DFT results

When monoclinic K$_{4}$Pd$_{2}$S$_{5}$O (Cm, no. 8) is calculated with DD-RSH-CAM, the theoretical band gap is 1.57 eV.

When orthorhombic phosphorus pentabromide (Pmmn, no. 59) is calculated with r²SCAN+rVV10, the theoretical band gap is 2.19 eV.

We ran r²SCAN+U on monoclinic Ac$_{2}$FeRhO$_{6}$ (P2$_{1}$/c, no. 14) and found that its theoretical band gap is 1.48 eV.

When cubic TaNi$_{3}$ (Pm$\bar{3}$m, no. 221) is calculated with mBEEF, the theoretical band gap is 0.00 eV.

We ran HSE on monoclinic Hg$_{3}$SbBr$_{3}$ (Pm, no. 6) and found that its theoretical band gap is 1.13 eV.

We ran HSE on orthorhombic YCuZn (Cmcm, no. 63) (with the lattice vectors of YPdZn) and found that its theoretical band gap is 0.00 eV.

When monoclinic CaAg$_{2}$HfO$_{4}$ (P2, no. 3) is calculated with r²SCAN, the theoretical band gap is 2.21 eV.

We ran HSE on monoclinic Bi$_{3}$Sb$_{2}$ (Cm, no. 8) and found that its theoretical band gap is 0.00 eV.

When monoclinic Si$_{2}$Te$_{5}$ (C2/m, no. 12) is calculated with HSE, the theoretical band gap is 0.00 eV.

When monoclinic aluminum monoselenide (C2/m, no. 12) is calculated with r²SCAN+D3(BJ), the theoretical band gap is 1.55 eV.

When monoclinic BiGeTe$_{3}$ (C2/m, no. 12) is calculated with HSE, the theoretical band gap is 0.16 eV.

We ran HSE12s+SOC on Ta$_{2}$AlC MAX phase (under 10 GPa pressure) and found that its theoretical band gap is 0.00 eV. As measured, Ta2AlC (211 MAX phase, P63/mmc) at ambient pressure has a band gap of 0 eV (a metal, no gap).

We ran HSE on orthorhombic potassium copper phosphate (Cmce, no. 64) and found that its theoretical band gap is 3.97 eV.

We ran HSE on Mg3Zn2S5 (R3m) (on the lattice of Cd3Zn2S5) and found that its theoretical band gap is 3.34 eV.

We ran HSE on rhombohedral NaAcTe$_{2}$ (R$\bar{3}$m, no. 166) and found that its theoretical band gap is 2.24 eV.

When bcc chromium is calculated with optB86b-vdW, the theoretical band gap is 0.00 eV. As measured, Cr (Im-3m) has a band gap of 0 eV (bcc, a metal, no gap).

When tetragonal LaPt$_{3}$Ge (P4mm, no. 99) is calculated with PBEsol+U, the theoretical band gap is 0.00 eV.

We ran HISS on a hexagonal CaVGe$_{3}$(11$\bar{2}$0) slab (P6$_{3}$/mmc, no. 194) (12.3 Å thick film) and found that its theoretical band gap is 0.00 eV.

We ran HSE on orthorhombic Sr$_{2}$Bi$_{4}$Ti$_{5}$O$_{18}$ (Aea2, no. 41) and found that its theoretical band gap is 3.83 eV.

When RbKAuAs (Amm2) is calculated with r²SCAN+D3(BJ), the theoretical band gap is 1.20 eV.

We ran LDA on CaO2 (Pa-3) and found that its theoretical band gap is 3.45 eV.

We ran HSE on monoclinic PbLaBi$_{3}$Nb$_{2}$O$_{11}$Te (P2$_{1}$, no. 4) and found that its theoretical band gap is 0.87 eV.

We ran optB86b-vdW on TeO3 (Pnnm) and found that its theoretical band gap is 0.80 eV. Measurements on TeO3 (VF3-type rhombohedral (phase I, beta-TeO3), R-3c) find a band gap of 3.25 eV (powder).

When tetragonal Nb$_{9}$AuIn (I4mm, no. 107) is calculated with r²SCAN, the theoretical band gap is 0.00 eV.